1. hexagonal close-packed nickel (Ni), sheared by +3% between the [11̄00] and [112̄0] axes: PBEsol+DMFT Sommerfeld coefficient γ 28.20 mJ/(mol K²) [experiment: unstrained Ni (Fm-3m): Sommerfeld coefficient 7.3 mJ/(mol K²) (approximate, below 5 K)]
2. Y₃NiLiCuAl₃ (P6̄2c): PBEsol+DMFT Sommerfeld coefficient γ 17.073 mJ/(mol K²)
3. Cr4CoRh (Pmma), 2 + 2 superlattice: PBEsol+DMFT Sommerfeld coefficient γ 17.934 mJ/(mol K²)
4. Pd₃Zn (R3̄m): PBEsol+DMFT Sommerfeld coefficient γ 7.440 mJ/(mol K²)
5. YRhP (P6̄2m): PBEsol+DMFT Sommerfeld coefficient γ 5.637 mJ/(mol K²)
6. NbW₇ (P4/mmm), 16 GPa: PBEsol+DMFT Sommerfeld coefficient γ 6.728 mJ/(mol K²)
7. Ti₂WB₂ (P4/mbm): PBEsol+DMFT Sommerfeld coefficient γ 5.545 mJ/(mol K²)
8. Nb3VS8 (P-6m2): PBEsol+DMFT Sommerfeld coefficient γ 36.94 mJ/(mol K²)
9. Nb4V2CN (P-3m1): PBEsol+DMFT Sommerfeld coefficient γ 52.600 mJ/(mol K²)
10. CoSiN₂ (P6₃/mmc), using the CoCN₂ cell parameters: PBEsol+DMFT Sommerfeld coefficient γ 5.344 mJ/(mol K²)
11. ZrTaFe₂ (P4/mmm), using the ZrTaRu₂ cell parameters: PBEsol+DMFT Sommerfeld coefficient γ 29.668 mJ/(mol K²)
12. Ni₃Sn (P6₃/mmc): PBEsol+DMFT Sommerfeld coefficient γ 6.888 mJ/(mol K²) [experiment: Sommerfeld coefficient 9 mJ/(mol K²) (from the heat capacity, on a polycrystal)]
13. Co₂NiPd (Pmm2): PBEsol+DMFT Sommerfeld coefficient γ 101.72 mJ/(mol K²)
14. Sc₂CoIn (P4/mmm), (100)-plane biaxial strain: -0.5%: PBEsol+DMFT Sommerfeld coefficient γ 13.012 mJ/(mol K²)
15. TiV₃N₄ (Pm3̄m): PBEsol+DMFT Sommerfeld coefficient γ 24.640 mJ/(mol K²)
16. tetragonal perovskite SrNbO₃ (I4/mcm): PBEsol+DMFT Sommerfeld coefficient γ 4.450 mJ/(mol K²)